Calculated properties

Calculations on hübnerite (MnWO₄) with r2SCAN+U yield a dω/dP of the highest-frequency phonon of 2.2 cm-1/GPa, a −∂ln ν/∂ln V for the topmost phonon mode of 0.34, a minimum mode Grüneisen parameter for frequencies at or above 50 cm-1 of -0.22 and a bulk modulus B of 138 GPa. In experiments on MnWO4 (P2/c), the bulk modulus is 131 GPa (single crystal, high-pressure single-crystal diffraction of Macavei and Schulz).
With DFT (r2SCAN), we obtain for Ru₄Al₃B₂ (space group P4/mmm) a dω/dP of the highest-frequency phonon of 2.6 cm-1/GPa, a −∂ln ν/∂ln V for the topmost phonon mode of 0.96 and a bulk modulus B of 240 GPa.
With DFT (r2SCAN), we obtain for ScAlCO (space group P6₃mc) a dω/dP of the highest-frequency phonon of 5.1 cm-1/GPa, a −∂ln ν/∂ln V for the topmost phonon mode of 1.14, a minimum mode Grüneisen parameter for frequencies at or above 50 cm-1 of 0.4 and a bulk modulus B of 185 GPa.
With DFT (r2SCAN), we obtain for GeSiO₄ (space group P3₁21) a dω/dP of the highest-frequency phonon of 0.7 cm-1/GPa, a −∂ln ν/∂ln V for the topmost phonon mode of 0.02, a minimum mode Grüneisen parameter for frequencies at or above 50 cm-1 of -0.13 and a bulk modulus B of 42 GPa.
Calculations on Ho2SiO4S (space group Pbcm) with DFT (r2SCAN) yield a dω/dP of the highest-frequency phonon of 4.5 cm-1/GPa, a −∂ln ν/∂ln V for the topmost phonon mode of 0.46, a minimum mode Grüneisen parameter for frequencies at or above 50 cm-1 of -1.0 and a bulk modulus B of 102 GPa.
Calculations on Ba₃NiNb₂O₉ (space group P-3m1) with r2SCAN+U yield a dω/dP of the highest-frequency phonon of 6.2 cm-1/GPa, a −∂ln ν/∂ln V for the topmost phonon mode of 1.19, a minimum mode Grüneisen parameter for frequencies at or above 50 cm-1 of 0.5 and a bulk modulus B of 150 GPa.
Calculations on LaCrO₄ (space group I4₁/amd) with r2SCAN+U yield a dω/dP of the highest-frequency phonon of 6.2 cm-1/GPa, a −∂ln ν/∂ln V for the topmost phonon mode of 0.77, a minimum mode Grüneisen parameter for frequencies at or above 50 cm-1 of -9.5 and a bulk modulus B of 109 GPa.
Calculations on CaRuO₃ (space group Pnma) with DFT (r2SCAN) yield a dω/dP of the highest-frequency phonon of 6.2 cm-1/GPa, a −∂ln ν/∂ln V for the topmost phonon mode of 1.93, a minimum mode Grüneisen parameter for frequencies at or above 50 cm-1 of 0.28 and a bulk modulus B of 193 GPa.
Calculations on CuPt-ordered Ga₂AsP with DFT (r2SCAN) yield a dω/dP of the highest-frequency phonon of 5.5 cm-1/GPa, a −∂ln ν/∂ln V for the topmost phonon mode of 1.22, a minimum mode Grüneisen parameter for frequencies at or above 50 cm-1 of -0.9 and a bulk modulus B of 80 GPa.
Calculations on Gd2CBr (space group P63/mmc) with DFT (r2SCAN) yield a dω/dP of the highest-frequency phonon of 6.0 cm-1/GPa, a −∂ln ν/∂ln V for the topmost phonon mode of 1.14, a minimum mode Grüneisen parameter for frequencies at or above 50 cm-1 of 0.69 and a bulk modulus B of 73 GPa.
Calculations on Mn6FeCo (space group P4/mmm) with DFT (r2SCAN) yield a dω/dP of the highest-frequency phonon of 3.7 cm-1/GPa, a −∂ln ν/∂ln V for the topmost phonon mode of 1.44, a minimum mode Grüneisen parameter for frequencies at or above 50 cm-1 of 0.3 and a bulk modulus B of 112 GPa.
With DFT (r2SCAN), we obtain for WRu3 (space group P63/mmc) a dω/dP of the highest-frequency phonon of 1.9 cm-1/GPa, a −∂ln ν/∂ln V for the topmost phonon mode of 2.48, a minimum mode Grüneisen parameter for frequencies at or above 50 cm-1 of 1.9 and a bulk modulus B of 333 GPa.
Calculations on In2SnO5 (space group Cmcm) with DFT (r2SCAN) yield a dω/dP of the highest-frequency phonon of 7.5 cm-1/GPa, a −∂ln ν/∂ln V for the topmost phonon mode of 1.58, a minimum mode Grüneisen parameter for frequencies at or above 50 cm-1 of -8.7 and a bulk modulus B of 161 GPa.
Calculations on beta-MnO2 (space group P42/mnm) with r2SCAN+U yield a dω/dP of the highest-frequency phonon of 5.5 cm-1/GPa, a −∂ln ν/∂ln V for the topmost phonon mode of 1.72, a minimum mode Grüneisen parameter for frequencies at or above 50 cm-1 of -5.2 and a bulk modulus B of 249 GPa. In the lab, it shows a bulk modulus of 260 GPa (pyrolusite, isothermal).
Calculations on CaB₅O₇F₃ (space group Cmc2₁) with DFT (r2SCAN) yield a dω/dP of the highest-frequency phonon of 2.2 cm-1/GPa, a −∂ln ν/∂ln V for the topmost phonon mode of 0.07 and a bulk modulus B of 46 GPa.